Compound; Symmetry; System; Theory; Remark; Computed energy gap [eV]; measured
wurtzite MgSe; -; -; PBEsol; -; 2.52; MgSe (zinc blende, F-43m): band gap = 4.05 eV (300 K)
Rb3W2Cl9; P63/mmc; -; HSEsol; -; 2.04; -
intermetallic Nb₃Ru; Cmmm, No. 65; -; r2SCAN; -; 0.00; -
Fr₂CeI₄Br₂; C2/m, No. 12; -; HSE06; -; 1.88; -
cadmium zinc selenide (CdZnSe₂); P3m1, No. 156; (112̄0) slab, 8.2 Å film; r2SCAN+D3(BJ)-ATM; -; 2.22; bulk CdZnSe2 (alloy, F-43m): band gap = 2.1 eV (experimental value quoted from Adachi's 2009 compilation)
Zn₂As₃Br; Cc, No. 9; -; HSE06; -; 2.06; -
zinc-blende GaAs; F-43m; -1% biaxial strain in the (001) plane; HSE06; -; 1.46; unstrained GaAs (F-43m): band gap = 1.43 eV (bulk)
Y₂TeF₄; R3̄m, No. 166; -; HSE06; -; 3.04; -
Cd2Zn2Sn3GeO12; R3; -; PBE; -; 0.95; -
platinum sulfide (PtS); P4₂/mmc, No. 131; -1.5% uniaxial strain along [001]; GFN1-xTB (tight binding); doubtful: it relaxed to a cell whose proportions differ from the given one's by over 8%; 0.00; unstrained PtS (P42/mmc): optical gap = 0.8 eV (300 K, direct)
inverse Heusler Ti₂CoGa; -; -; r2SCAN; -; 0.00; -
2H-GeC; -; +2% biaxial strain in the (0001) plane; AM05; -; 2.10; -
sodium gold fluoride (NaAuF₄); I4/mcm, No. 140; +2% biaxial strain in the (110) plane, other dimensions held; PBE; -; 2.08; -
Ge₂SiO₆; C2, No. 5; -; HSE06; -; 6.07; -
cobalt rhodium oxide (CoRhO₄); Fdd2, No. 43; -; r2SCAN; -; 0.00; -
Mg4NiSiH4; C2/m; -; HSE06; -; 0.39; -
Cd₂P₂Se₆; R3̄, No. 148; -; HSE06; -; 2.12; band gap = 2.28 eV (rhombohedral)
LiAlSiI₄Br₄; P2₁3, No. 198; -; r2SCAN; -; 3.19; -
magnesium iodide (MgI₂); -; free-standing 2D crystal, two layers, parallel, I over a deeper I; HSE06; -; 4.55; -
K₂Sr(CO₃)₂; R3̄m, No. 166; -; HSE06; -; 5.79; -
LiBiTe2; R-3m; -; r2SCAN; -; 1.44; -
RbNbTeO₆; Imma, No. 74; -; an optimally tuned hybrid with spin-orbit coupling; -; 4.65; -
rock-salt CaS; Fm-3m; -1.2% uniaxial strain along [001]; PBE+D3(BJ); -; 2.23; unstrained CaS (Fm-3m): band gap = 4.4 eV
rubidium gold sulfide (RbAuS); Cmcm, No. 63; -; DD-r2SCANH with spin-orbit coupling; -; 3.56; -
cesium silver arsenide (CsAg₂As); I4₁/amd, No. 141; -; HSE06; -; 1.27; -
Lu2O2S; P-3m1; -; HSE06; -; 4.20; optical gap = 4.48 eV (at an unstated temperature, by diffuse reflectance, on a powder)
LiTlSe; P4/nmm; -; HSE06; -; 1.30; -
Na₃Mn(CO₃)As; P2₁, No. 4; -; r2SCAN; -; 1.06; -
face-centered cubic Sr; -; -; HSEsol; doubtful: the step to a band edge, which was taken from another method's bands, may not hold here; 0.00; band gap = 0 eV (fcc, a metal, no gap)
nickel antimonide (Ni₅Sb₂); C2/m, No. 12; -; r2SCAN; -; 0.00; -
Cs2LiAlCl6; Fm-3m; -; r2SCAN+rVV10; -; 4.70; -
indium aluminum nitride (InAl₇N₈); P3m1, No. 156; +2% biaxial strain in the (10-10) plane; PBEsol; -; 1.17; -